First-principles data

formula; symmetry; system; functional; result; experimental value
trigonal LaAl₂Sb₂; P-3m1, no. 164; -; PBEsol; "density of states within about 0.2 eV of the Fermi level 0.615 states/eV per atom; Drude plasma energy (mean over directions) 4.858 eV; Drude plasma energy (in the basal plane) 5.345 eV; Drude plasma energy (along c) 3.697 eV; resistivity times mean free path, ρλ (mean over directions) 13.43 10⁻¹⁶ Ω m²; resistivity times mean free path, ρλ (in the basal plane) 11.25 10⁻¹⁶ Ω m²"; -
cubic PdMg; Pm-3m, no. 221; on the lattice of PdIn; r²SCAN; "density of states within about 0.2 eV of the Fermi level 0.412 states/eV per atom; mean Fermi velocity 6.700 10⁵ m/s; Drude plasma energy (mean over directions) 7.672 eV; resistivity times mean free path, ρλ (mean over directions) 8.397 10⁻¹⁶ Ω m²"; -
9R Li; R-3m; +2.25% shear strain between [11-20] and [0001]; r²SCAN+D4; "density of states within about 0.2 eV of the Fermi level 0.457 states/eV per atom; mean Fermi velocity 8.521 10⁵ m/s; energy relative to the unstrained cell 0.219 meV/atom; shear stress 0.127 GPa"; -
NiAl3; P-6m2; -; PBEsol; "density of states within about 0.2 eV of the Fermi level 0.418 states/eV per atom; Drude plasma energy (mean over directions) 6.375 eV; Drude plasma energy (in the basal plane) 6.441 eV; Drude plasma energy (along c) 6.240 eV; resistivity times mean free path, ρλ (mean over directions) 9.792 10⁻¹⁶ Ω m²; resistivity times mean free path, ρλ (in the basal plane) 9.744 10⁻¹⁶ Ω m²"; -
tetragonal MgSnO₂; P-4m2, no. 115; on the lattice of MgZnO2; PBEsol; density of states within about 0.2 eV of the Fermi level 0.139 states/eV per atom; -
rhombohedral AgAl₆; R-3, no. 148; -; LDA+SOC; density of states within about 0.2 eV of the Fermi level 0.359 states/eV per atom; -
cubic PtSn₂; Fm-3m, no. 225; on the lattice of PtAl2; r²SCAN; "density of states within about 0.2 eV of the Fermi level 0.239 states/eV per atom; mean Fermi velocity 8.091 10⁵ m/s"; -
orthorhombic TaPd₂; Immm, no. 71; -; rev-vdW-DF2; "density of states within about 0.2 eV of the Fermi level 0.597 states/eV per atom; mean Fermi velocity 5.160 10⁵ m/s"; -
B1 ZrN; -; -; PBEsol; "density of states within about 0.2 eV of the Fermi level 0.326 states/eV per atom; mean Fermi velocity 10.38 10⁵ m/s; Drude plasma energy (mean over directions) 8.923 eV; resistivity times mean free path, ρλ (mean over directions) 6.580 10⁻¹⁶ Ω m²"; ZrN (Fm-3m): plasma energy = 7.66 eV (film, 295 K, Drude-Lorentz fit to published optical spectra)
rock-salt TiC; -; -; optB88-vdW; "density of states within about 0.2 eV of the Fermi level 0.146 states/eV per atom; Drude plasma energy (mean over directions) 3.572 eV; resistivity times mean free path, ρλ (mean over directions) 23.64 10⁻¹⁶ Ω m²"; -
CuIr; P4/mmm; -; PBE; "density of states within about 0.2 eV of the Fermi level 1.517 states/eV per atom; Drude plasma energy (mean over directions) 7.536 eV; Drude plasma energy (in the basal plane) 8.108 eV; Drude plasma energy (along c) 6.238 eV; resistivity times mean free path, ρλ (mean over directions) 4.367 10⁻¹⁶ Ω m²; resistivity times mean free path, ρλ (in the basal plane) 4.015 10⁻¹⁶ Ω m²"; -
orthorhombic PtCu₃; Pmmm, no. 47; -; r²SCAN; "density of states within about 0.2 eV of the Fermi level 0.332 states/eV per atom; mean Fermi velocity 7.141 10⁵ m/s; Drude plasma energy (mean over directions) 6.508 eV; resistivity times mean free path, ρλ (mean over directions) 9.585 10⁻¹⁶ Ω m²"; -
tetragonal RhCuAl₂; P4/mmm, no. 123; -; PBEsol; "density of states within about 0.2 eV of the Fermi level 0.292 states/eV per atom; mean Fermi velocity 7.393 10⁵ m/s; shear modulus (Hill average) 73.27 GPa; Young's modulus (Hill average) 191.7 GPa; elastic constant C11 229.7 GPa; elastic constant C12 131.6 GPa"; -
tetragonal NbSiC; P4/nmm, no. 129; -; r²SCAN+SOC; density of states within about 0.2 eV of the Fermi level 0.442 states/eV per atom; -
hexagonal SrSi₂; P6/mmm, no. 191; on the lattice of SrGa2; r²SCAN; "density of states within about 0.2 eV of the Fermi level 0.592 states/eV per atom; mean Fermi velocity 6.403 10⁵ m/s; Drude plasma energy (mean over directions) 5.556 eV; Drude plasma energy (in the basal plane) 6.460 eV; Drude plasma energy (along c) 3.023 eV; resistivity times mean free path, ρλ (mean over directions) 12.22 10⁻¹⁶ Ω m²"; -
In2PAs; R-3m; -; WC; "density of states within about 0.2 eV of the Fermi level 0.529 states/eV per atom; mean Fermi velocity 7.167 10⁵ m/s"; -
hexagonal TaB₂; -; -; r²SCAN; "density of states within about 0.2 eV of the Fermi level 0.333 states/eV per atom; mean Fermi velocity 8.967 10⁵ m/s; Drude plasma energy (mean over directions) 9.327 eV; Drude plasma energy (in the basal plane) 9.197 eV; Drude plasma energy (along c) 9.583 eV; resistivity times mean free path, ρλ (mean over directions) 5.759 10⁻¹⁶ Ω m²"; -
AuCuIn; F-43m; -; PBE; "density of states within about 0.2 eV of the Fermi level 0.402 states/eV per atom; mean Fermi velocity 10.79 10⁵ m/s"; -
hexagonal NiS; P6₃/mmc, no. 194; on the lattice of NiSe; LDA; "density of states within about 0.2 eV of the Fermi level 0.823 states/eV per atom; mean Fermi velocity 3.302 10⁵ m/s; largest spin moment on one atom 0.000 μB"; unstrained NiS (hexagonal, P63/mmc): ordered moment = 1.7 μB (for Ni, neutron diffraction)
theta-TaN; P-6m2; -; RPBE; density of states within about 0.2 eV of the Fermi level 0.034 states/eV per atom; -
trigonal TaWC; P3m1, no. 156; -; r²SCAN; "density of states within about 0.2 eV of the Fermi level 0.319 states/eV per atom; mean Fermi velocity 6.947 10⁵ m/s; shear modulus (Hill average) 174.0 GPa; Young's modulus (Hill average) 437.4 GPa; elastic constant C11 542.4 GPa; elastic constant C12 145.2 GPa"; -
NaTl-type LiZn; -; -; PW91; "density of states within about 0.2 eV of the Fermi level 0.316 states/eV per atom; mean Fermi velocity 9.903 10⁵ m/s"; -
Rb; Im-3m; -; PBEsol+D3(BJ); "density of states within about 0.2 eV of the Fermi level 0.875 states/eV per atom; mean Fermi velocity 7.220 10⁵ m/s"; -
CaNi2P2; I4/mmm; -; LDA; density of states within about 0.2 eV of the Fermi level 0.425 states/eV per atom; -